Calculated properties

r²SCAN run on CoAuS2 [P2/c] finished: bulk modulus = 116 GPa
r2SCAN+rVV10 run on NaGaTi2O6 [Cmcm] finished: bulk modulus = 87 GPa
r2SCAN+rVV10 run on LiCuGa2Te4 [I-4] finished: bulk modulus = 44 GPa
PET-OMat-S (machine-learned potential) run on Ba2Sr2Ag [P4/mmm] finished: bulk modulus = 14 GPa
r²SCAN run on HfTiIr2Sb2 [Pm] finished: bulk modulus = 170 GPa
MACE-MPA-0 (machine-learned potential) run on Au7Cu2 [C2/m] finished: bulk modulus = 132 GPa
r²SCAN run on SrPt2AlGe [P4/nmm] finished: bulk modulus = 105 GPa
r²SCAN run on Ta2MnFeIr2Al2 [P-4m2] finished: bulk modulus = 244 GPa
r2SCAN+rVV10 run on SrN2 [I4/mmm] finished: bulk modulus = 78 GPa; vs experimental value: bulk modulus = 78 GPa (298 K, synchrotron powder XRD in a diamond-anvil cell)
r²SCAN run on LaCu4Si2 [Cmmm] finished: bulk modulus = 118 GPa
SevenNet-0 (machine-learned potential) run on Rh3CuAl4 [P4/mmm] finished: bulk modulus = 168 GPa
r²SCAN run on BaSiB2Se6 [P1] finished: bulk modulus = 41 GPa